Calculated properties

Formula  Symmetry  Case  Method  Remark  Computed bandgap [eV]  measured
CsAgCdS2  Cmme  -  DD-RSH-CAM with spin-orbit coupling  -  3.7  CsAgCdS2 (alloy, I4/mmm): band gap = 2.42 eV (diffuse reflectance)
Pb3(CN2)S2  Cmc21  -  hybrid DFT (HSE06)  -  2.1  -
Ba2DyBiO6  Fm-3m  -  hybrid DFT (HSE06)  4f levels left out  3.9  -
InPd  P-6m2  fixed LiPd cell  DFT (r2SCAN)  -  0.0  unstrained InPd (B2, Pm-3m): band gap = 0 eV (a metal, no gap)
Cd3Se3I4  Pm  -  hybrid DFT (HSE06)  -  2.2  -
boron trioxide  Fdd2  -  G0W0 with spin-orbit coupling  -  9.6  B2O3 (amorphous): optical gap = 7.2 eV (UV absorption edge)
LiScS2  R-3m  -  DFT (PBEsol)  -  1.3  -
LuAlO3  Imma  +3% shear strain between [100] and [010]  PBE0@PBE  -  7.2  -